Computed values

Fe3Ni3Pt2 (space group Pmmm) by r²SCAN -> unscreened plasma frequency 5.76 eV, Fermi-surface rms average of v_F 5.43 ×10⁵ m/s, product of resistivity and mean free path 10.6 ×10⁻¹⁶ Ω m², smallest principal plasma frequency 5.53 eV, Drude plasma energy (maximum over directions) 5.88 eV, ρλ product along the best axis 9.87 ×10⁻¹⁶ Ω m²
Br8CrCsPb2 (space group P-1) by r²SCAN+U+rVV10 -> total magnetic moment per atom 0.00 Bohr magnetons per atom
Co6Ge6Ti (space group P6/mmm), -1% uniaxial strain along [11-20] by r²SCAN -> mean strain normal to the load axis 0.215 %
AlF3K2O4S (space group Pbcn) by HSE06 -> calculated VBM–CBM gap 7.96 eV
Cd2MgNi2O5 (space group Cm) by HISS (remark: doubtful) -> calculated VBM–CBM gap 2.50 eV
HfO4Zn2 (space group Cmmm) by r²SCAN -> softest optical mode frequency at q = 0 (negative if unstable) 72.12 1/cm
Sc4SbTe3 (space group I4/mmm), (101) surface, ending in half a plane of ScTe over ScTe and ScSb by r²SCAN+rVV10 -> average surface stress (f_xx + f_yy)/2 (positive in tension) 1.2 N/m
C2CeNi (111) surface (space group Amm2), top layer Ni, then Ce and, on the other side, top layer C, then C and Ce by r²SCAN -> surface energy γ̄ (mean of top and bottom surfaces) 1.25 J m⁻², mean surface stress (f_xx + f_yy)/2 (tension positive) 0.1 N/m
As3In4N (space group P3m1) by HSE06 -> calculated VBM–CBM gap 0.00 eV
As2CuMg2O8 (space group P-1) by r²SCAN (remark: without LO-TO splitting) -> highest optical phonon frequency at Γ 895 1/cm
Ca2Zn(PO4)2·2H2O (space group P-1) by r²SCAN -> calculated VBM–CBM gap 5.64 eV
ThCr2Si2-type KNi2Se2 by r²SCAN -> mean-field critical temperature 792 K, θ_CW 792 K, magnon bandwidth 702 meV
KPuCO5 (space group P63/mmc), neutral O vacancy (1-fold site), 48-atom cell by PBEsol (remark: doubtful) -> maximum local spin moment 3.450 μ_B
Ti2VCN2 (space group Cm) by PBEsol -> total magnetic moment per atom 0.03 Bohr magnetons per atom
Cu2ZnSnS4 (space group Pmn21), at 300 K by r²SCAN -> lattice thermal conductivity κ_L in the a direction 9.5 W/(m K), lattice thermal conductivity along the b axis 8.3 W/(m K), lattice thermal conductivity κ_l in the c direction 9.2 W/(m K) [measured: Cu2ZnSnS4 (I-4): thermal conductivity 5.1 W/(m K) (single crystal, 295 K, 3-omega method), thermal conductivity 4.72 W/(m K) (300 K)]
AuPd5Sb (space group P4/mmm) by r²SCAN -> real permittivity ε′ at 633 nm -7.4, ε″(633 nm) 16
Ga3Ge2O14Sr3Ta (space group P321), +2% biaxial strain in the (0001) plane by TM (remark: doubtful) -> hole eff. mass (directional harmonic avg.) 3.099 m_e
GaPuZn (space group Imma) by HSE06 -> average DOS within approximately ±0.4 eV of the Fermi level 0.529 states/eV per atom, spin polarization around the Fermi energy 32.61 %, maximum local spin moment 5.091 μ_B
InTi2V (331) surface (space group Fm-3m) by r²SCAN -> vacuum work function 3.98 eV
In2O9Sc4 (space group P-3c1), point defect V_Sc, site 4d at 1/3 2/3 0.31, in the growth that favours it most by r²SCAN with HSE06 band edges -> defect formation energy at the valence band maximum (q = -3) 10.45 eV
Ba2Ga2MgP4 (space group C2/m), point defect La_Ba by HSE06 -> (0/+1) thermodynamic transition level above the valence band edge 0.90 eV, donor ionization energy (0/+1) 0.01 eV
rocksalt BiY (space group Fm-3m), valence-band holes by HSE06 with spin–orbit coupling -> Seebeck coefficient (1e+18 cm⁻³ doping, 600 K) -13 μV K⁻¹, Seebeck coefficient (1e+19 cm⁻³ doping, 600 K) -13 μV K⁻¹, Seebeck coefficient (1e+20 cm⁻³ doping, 600 K) -13 μV K⁻¹, Seebeck coefficient (1e+21 cm⁻³ doping, 600 K) -2 μV K⁻¹
AlO6ScY2 (space group C2/m) by r²SCAN+D3(BJ)-ATM -> electron effective mass m* 0.98 m_e
InGaPSb (space group P2221), +3% biaxial strain in the (001) plane, other dimensions held by PET-OMat-S+D3(BJ) (machine-learned potential) -> E_strained − E_unstrained 17.71 meV atom⁻¹, mean biaxial stress (tension positive) 3.252 GPa
CrB-type SiY (110) surface (space group Cmcm), top layer Y, then Si by r²SCAN -> E_surf 1.75 J m⁻²
ordered Ti2CTe0.5Se0.5 (space group P-6m2) by HSE06 -> calculated VBM–CBM gap 0.00 eV
CsSnS3 (space group P-1) by r²SCAN with spin–orbit coupling -> valence-band spin splitting 0.00 meV, valence-band spin-splitting strength α_v 0.00 eV Å, conduction-electron spin splitting 0.00 meV, spin-splitting coefficient α for conduction electrons 0.00 eV Å
MoSSe (space group Cm), +2.25% biaxial strain in the (100) plane by GFN1-xTB (tight binding) (remark: doubtful: it relaxed to a cell whose proportions differ from the given one's by over 8%) -> softest optical mode frequency at q = 0 (negative if unstable) 90.19 1/cm
GdPtF7 (space group P21/c) by HSE06 -> calculated VBM–CBM gap 4.68 eV
amorphous 27.1La2O3–25.4Lu2O3–16.9Al2O3–30.5HfO2 (mol%) by r²SCAN+rVV10 (remark: a learned potential made the glass) -> Born effective charge averaged over Al atoms 2.79 e, Born effective charge averaged over Hf atoms 4.72 e, Born effective charge averaged over La atoms 4.09 e, Born effective charge averaged over Lu atoms 3.60 e, Born effective charge averaged over O atoms -2.38 e
AlInN2 (010) [wurtzite (10-10)]/CaHBr (001) stack by r²SCAN+rVV10 -> work of interfacial separation 0.327 J m⁻², shortest interatomic distance across the interface 3.04 angstrom, interface dipole Δ 0.579 eV
O11Sc2Si4 (space group P-1), on the lattice of Al2Si4O11 by r²SCAN+D3(BJ) -> softest optical mode frequency at q = 0 (negative if unstable) -186.1 1/cm